Tc3Ti4Zr (space group P4/mmm) was studied in a learned potential, harmonic, at constant volume, on a structure that the potential relaxed and DFT didn't, where its harmonic heat capacity at 298 K by a learned potential equals 185.6 J/(mol K). AgBaAs (space group P63/mmc) (element: Ba) was studied in PBEsol, harmonic, where its ratio of upper to lower edge frequency of the lowest phonon band gap (PBEsol, 1 if no gap) equals 1.2, its PBEsol zero-point energy equals 19.1 meV atom⁻¹, its vibrational contribution to the entropy at T = 298 K from DFT-PBEsol equals 135.0 J/(mol K), its normalized first moment of the Ba partial phonon DOS (PBEsol) equals 82 1/cm, its barium mean force constant ⟨F⟩ calculated with PBEsol equals 59 N/m and its single-axis r.m.s. vibration amplitude of barium at 0 K calculated with the PBEsol functional equals 0.0404 Å. Within r²SCAN, harmonic, at constant volume, AlAuHf (space group Pnma) (element: Au) is found to have a r2SCAN harmonic phonon heat capacity at 298 K of 69.9 J/(mol K). Within PBEsol, B1 lead sulfide (PbS) is found to have a mean Gruneisen parameter ⟨γ⟩ (300 K) of 2.361, an isobaric heat capacity Cp at T = 300 K of 50.48 J/(mol K) and an absolute entropy at 298.15 K of 89.96 J/(mol K). In the lab, PbS (Fm-3m) shows a Grüneisen parameter of 2.5 (powder, 300 K, thermodynamic), a heat capacity of 49.5 J/(mol K) (298 K) and a standard entropy of 91.3 J/(mol K) (cubic, 298 K). Within PET-OMAD-S (machine-learned potential), AlB2-type hafnium diboride (HfB2) (space group P6/mmm) (external pressure of 2.5 GPa) is found to have a lowest ω_opt(Γ) (< 0 if imaginary) of 422.8 1/cm, an average linear thermal expansion coefficient at 300 K of 5.363 ppm/°C, a CTE perpendicular to c at 300 K of 3.392 ppm/°C, a linear expansion coefficient α∥c at 300 K of 9.305 ppm/°C, a mean Gruneisen parameter ⟨γ⟩ (300 K) of 1.296 and an isobaric heat capacity Cp at T = 300 K of 50.19 J/(mol K). As measured, HfB2 (P6/mmm) at ambient pressure has a linear thermal expansion coefficient of 5.2 10⁻⁶/K (in the basal plane, 300 K, high-temperature X-ray powder diffraction), a linear thermal expansion coefficient of 6.81 10⁻⁶/K (polycrystal, along c, 298 to 1023 K, high-temperature X-ray diffraction) and a heat capacity of 11.89 cal/(mol K) (293 K). As measured, HfB2 (hexagonal, P6/mmm) at ambient pressure has a linear thermal expansion coefficient of 5.73 10⁻⁶/K (ceramic). nickel diantimonide (NiSb2) (space group Pa-3) was studied in a learned potential, harmonic, at constant volume, on a structure that the potential relaxed and DFT didn't, where its harmonic heat capacity at 298 K by a learned potential equals 71.1 J/(mol K). lanthanum nickel borocarbide (LaNi2B2C) (space group I4/mmm) was studied in PET-OMAD-S (machine-learned potential), where its lowest ω_opt(Γ) (< 0 if imaginary) equals 105.0 1/cm, its average linear thermal expansion coefficient at 300 K equals 13.01 ppm/°C, its mean Gruneisen parameter ⟨γ⟩ (300 K) equals 2.214, its isobaric heat capacity Cp at T = 300 K equals 120.66 J/(mol K) and its absolute entropy at 298.15 K equals 137.76 J/(mol K). Within PET-OMAD-S (machine-learned potential), RhIr3 (space group Pm-3m) is found to have an average linear thermal expansion coefficient at 300 K of 6.793 ppm/°C, a mean Gruneisen parameter ⟨γ⟩ (300 K) of 2.639, an isobaric heat capacity Cp at T = 300 K of 96.56 J/(mol K) and an absolute entropy at 298.15 K of 132.92 J/(mol K). When Ir0.75Rh0.25 (alloy, Fm-3m) is measured, the linear thermal expansion coefficient is 7.63 10⁻⁶/K (295 to 403 K, push-rod dilatometry). cubic magnesium germanide (Mg2Ge) was studied in PBE, where its lowest ω_opt(Γ) (< 0 if imaginary) equals 209.1 1/cm, its average linear thermal expansion coefficient at 300 K equals 16.24 ppm/°C, its mean Gruneisen parameter ⟨γ⟩ (300 K) equals 1.397, its isobaric heat capacity Cp at T = 300 K equals 71.04 J/(mol K) and its absolute entropy at 298.15 K equals 90.84 J/(mol K). In experiments on it, the linear thermal expansion coefficient is 15 10⁻⁶/K (300 K), the Grüneisen parameter is 1.46 (polycrystal, 295 K, macroscopic value from thermal expansion and calorimetry), the heat capacity is 69.62 J/(mol K) (300 K) and the standard entropy is 20.67 cal/(mol K) (298 K). Within PBEsol, B2 HfRu (space group Pm-3m) is found to have an average linear thermal expansion coefficient at 300 K of 6.215 ppm/°C, a mean Gruneisen parameter ⟨γ⟩ (300 K) of 1.669, an isobaric heat capacity Cp at T = 300 K of 48.24 J/(mol K) and an absolute entropy at 298.15 K of 67.80 J/(mol K). Within r²SCAN, harmonic, AuBe55 (space group P-6) (element: Au) is found to have an upper bound over lower bound of the lowest forbidden phonon frequency range (DFT-r2SCAN, 1 if there is none) of 1, a zero-point energy EZP from r2SCAN phonons of 92.6 meV atom⁻¹, a r²SCAN-calculated S_vib at 298 K of 538 J/(mol K), an average vibrational frequency of Au (r2SCAN) of 126 1/cm, a r²SCAN average force constant of gold of 252 N/m and a 1D u_rms(Au) at 0 K (r2SCAN) of 0.0276 Å. Within a learned potential, harmonic, at constant volume, on a structure that the potential relaxed and DFT didn't, NiMgGe (space group Pnma) (element: Ge) is found to have a harmonic heat capacity at 298 K by a learned potential of 69.6 J/(mol K). delafossite copper aluminum oxide (CuAlO2) (space group R-3m) was studied in PET-OMAD-S (machine-learned potential), where its average linear thermal expansion coefficient at 300 K equals 6.547 ppm/°C, its mean Gruneisen parameter ⟨γ⟩ (300 K) equals 1.128, its isobaric heat capacity Cp at T = 300 K equals 71.92 J/(mol K) and its absolute entropy at 298.15 K equals 67.84 J/(mol K). In experiments on it, the linear thermal expansion coefficient is 4.1 10⁻⁶/K (delafossite, along c, 298 to 1273 K) and the standard entropy is 67 J/(mol K) (298 K). Within PBEsol, AgGaTe2 (space group I-42d) is found to have a lowest ω_opt(Γ) (< 0 if imaginary) of 31.33 1/cm, an average linear thermal expansion coefficient at 300 K of 6.532 ppm/°C, a mean Gruneisen parameter ⟨γ⟩ (300 K) of 0.715, an isobaric heat capacity Cp at T = 300 K of 96.96 J/(mol K) and an absolute entropy at 298.15 K of 177.40 J/(mol K). In experiments on it, the linear thermal expansion coefficient is 4.2 10⁻⁶/K and the standard entropy is 186.8 J/(mol K) (298 K, EMF). AlB3P4 (space group P-43m) was studied in PET-OMAD-S (machine-learned potential), where its average linear thermal expansion coefficient at 300 K equals 3.559 ppm/°C, its mean Gruneisen parameter ⟨γ⟩ (300 K) equals 0.680, its isobaric heat capacity Cp at T = 300 K equals 137.60 J/(mol K) and its absolute entropy at 298.15 K equals 110.72 J/(mol K). CuAu-ordered Ga2AsP was studied in PET-OMAD-S (machine-learned potential), where its average linear thermal expansion coefficient at 300 K equals 4.955 ppm/°C, its mean Gruneisen parameter ⟨γ⟩ (300 K) equals 0.602, its isobaric heat capacity Cp at T = 300 K equals 90.92 J/(mol K) and its absolute entropy at 298.15 K equals 121.60 J/(mol K). As measured, GaP0.5As0.5 (alloy, F-43m) has a linear thermal expansion coefficient of 5.91 10⁻⁶/K (lattice constant measurements). Within PBEsol, AlInN2 (space group R3m) is found to have an absolute entropy at 298.15 K of 66.04 J/(mol K). LaBa2I2Br5 (space group P21/m) was studied in a learned potential, harmonic, at constant volume, on a structure that the potential relaxed and DFT didn't, where its harmonic heat capacity at 298 K by a learned potential equals 245 J/(mol K). Within PBE, antifluorite sodium oxide (Na2O) is found to have a lowest ω_opt(Γ) (< 0 if imaginary) of 232.6 1/cm, an average linear thermal expansion coefficient at 300 K of 28.65 ppm/°C, a mean Gruneisen parameter ⟨γ⟩ (300 K) of 1.544, an isobaric heat capacity Cp at T = 300 K of 70.02 J/(mol K) and an absolute entropy at 298.15 K of 77.79 J/(mol K). In the lab, Na2O (Fm-3m) shows a heat capacity of 69.1 J/(mol K) (298 K) and a standard entropy of 72.8 J/(mol K) (298 K). VCaRb2F6 (space group Fm-3m) was studied in PET-OMat, quasi-harmonic to first order, at constant pressure (on a structure that the potential relaxed and DFT didn't), where its MLIP-predicted specific heat at constant pressure at 300 K equals 230 J/(mol K). AlGaCdS4 (space group I-4) was studied in a learned potential, harmonic, on a structure that the potential relaxed and DFT didn't, where its ω_upper/ω_lower of the lowest phonon gap (MLIP, 1 if none) equals 1.15, its MLIP zero-point energy E_ZPE equals 45.2 meV atom⁻¹ and its vibrational contribution to the entropy at T = 298 K (ML potential) equals 194.6 J/(mol K). Within PET-OMat, harmonic, on a structure that the potential relaxed and DFT didn't, Fe17Lu2 (space group R-3m) is found to have an ω_upper/ω_lower of the lowest phonon gap (MLIP, 1 if none) of 1, a MLIP zero-point energy E_ZPE of 35.0 meV atom⁻¹ and a vibrational contribution to the entropy at T = 298 K (ML potential) of 580 J/(mol K). Within PBEsol, B3 aluminum phosphide (AlP) is found to have an average linear thermal expansion coefficient at 300 K of 2.939 ppm/°C, a mean Gruneisen parameter ⟨γ⟩ (300 K) of 0.458, an isobaric heat capacity Cp at T = 300 K of 41.30 J/(mol K) and an absolute entropy at 298.15 K of 42.36 J/(mol K). Experimentally, it has a linear thermal expansion coefficient of 4.5 10⁻⁶/K (zinc blende), a heat capacity of 42 J/(mol K) (298 K) and a standard entropy of 47.3 J/(mol K) (zincblende, 298.15 K). Within PBEsol, harmonic, at constant volume, Be2NbB2 (space group I4/mmm) is found to have a vibrational heat capacity at 298 K from PBEsol harmonic phonon calculations of 79.5 J/(mol K). NaAg2BiCl6 (space group C2/m) (temperature: 300) was studied in PET-OMAD, anharmonic (SCPH), at 300 K (on a structure that the potential relaxed and DFT didn't), where its V(300 K) from SCPH with an ML potential equals 26.17 Å^3/atom and its vibrational entropy at 300 K from SCPH with a machine-learning potential equals 440 J/(mol K). Within PBEsol, Zn2MgS2Te (space group P3m1) is found to have an average linear thermal expansion coefficient at 300 K of 6.606 ppm/°C, a CTE perpendicular to c at 300 K of 7.638 ppm/°C, a linear expansion coefficient α∥c at 300 K of 4.543 ppm/°C, a mean Gruneisen parameter ⟨γ⟩ (300 K) of 0.714, an isobaric heat capacity Cp at T = 300 K of 138.36 J/(mol K) and an absolute entropy at 298.15 K of 196.08 J/(mol K). ZnBaBr4 (space group P-421c) was studied in PBEsol, quasi-harmonic to first order, at constant pressure, where its isobaric heat capacity Cp at 300 K (PBEsol) equals 149.4 J/(mol K). AlScN2 (space group P4/mmm) was studied in PET-OMAD-S (machine-learned potential), where its average linear thermal expansion coefficient at 300 K equals 13.79 ppm/°C, its mean Gruneisen parameter ⟨γ⟩ (300 K) equals 2.764, its isobaric heat capacity Cp at T = 300 K equals 76.56 J/(mol K) and its absolute entropy at 298.15 K equals 62.32 J/(mol K). Rh2Ca (space group Fd-3m) was studied in r²SCAN+rVV10, harmonic, where its upper bound over lower bound of the lowest forbidden phonon frequency range (DFT-r2SCAN, 1 if there is none) equals 1, its zero-point energy EZP from r2SCAN phonons equals 28.2 meV atom⁻¹ and its r²SCAN-calculated S_vib at 298 K equals 105.3 J/(mol K). Within r²SCAN+rVV10, harmonic, WOCl3 (space group P-1) is found to have an upper bound over lower bound of the lowest forbidden phonon frequency range (DFT-r2SCAN, 1 if there is none) of 1.1, a zero-point energy EZP from r2SCAN phonons of 47.2 meV atom⁻¹ and a r²SCAN-calculated S_vib at 298 K of 146.5 J/(mol K). PdCaN (space group P4/mmm) was studied in a learned potential, harmonic, at constant volume, on a structure that the potential relaxed and DFT didn't, where its harmonic heat capacity at 298 K by a learned potential equals 62.7 J/(mol K). CaCl2 (space group Fm-3m) was studied in LDA, where its lowest ω_opt(Γ) (< 0 if imaginary) equals 176.4 1/cm, its average linear thermal expansion coefficient at 300 K equals 21.86 ppm/°C, its mean Gruneisen parameter ⟨γ⟩ (300 K) equals 1.946, its isobaric heat capacity Cp at T = 300 K equals 73.56 J/(mol K) and its absolute entropy at 298.15 K equals 100.89 J/(mol K). As measured, CaCl2 (Pnnm) has a linear thermal expansion coefficient of 22.3 10⁻⁶/K (300 to 463 K) and a heat capacity of 72.9 J/(mol K) (single crystal, 298 K). As measured, CaCl2 (hydrophilite, Pnnm) has a standard entropy of 104.6 J/(mol K) (298.15 K).